Computed values

PET-OMat-S+D3(BJ) (machine-learned potential) predicts that ordered In₀.₇₅Al₀.₂₅As (#38) has an average lattice thermal conductivity at room temperature of 12.98 W/(m·K) and an orientation-averaged phonon thermal conductivity at room temperature for isotopically pure material of 12.99 W/(m·K). PET-MAD-S 1.6 (machine-learned potential) predicts that hexagonal LiO (P63/mmc) (-0.8% biaxial strain in the (10-10) plane) has an average lattice thermal conductivity at room temperature of 8.099 W/(m·K), a phonon thermal conductivity perpendicular to the c-axis at room temperature of 8.830 W/(m·K), a lattice thermal conductivity parallel to c (300 K) of 6.636 W/(m·K) and an orientation-averaged phonon thermal conductivity at room temperature for isotopically pure material of 8.205 W/(m·K). Experiment gives BaO (Fm-3m) a thermal conductivity of 3 W/(m K) (300 K, experimental value quoted from Landolt-Börnstein) and a thermal conductivity of 3 W/(m K) (ceramic, 298 K). PBEsol predicts that BaO (P63/mmc) (remark: doubtful: two programs disagree under PBEsol) has an average lattice thermal conductivity at room temperature of 6.338 W/(m·K), a phonon thermal conductivity perpendicular to the c-axis at room temperature of 5.481 W/(m·K), a lattice thermal conductivity parallel to c (300 K) of 8.052 W/(m·K) and an orientation-averaged phonon thermal conductivity at room temperature for isotopically pure material of 6.354 W/(m·K).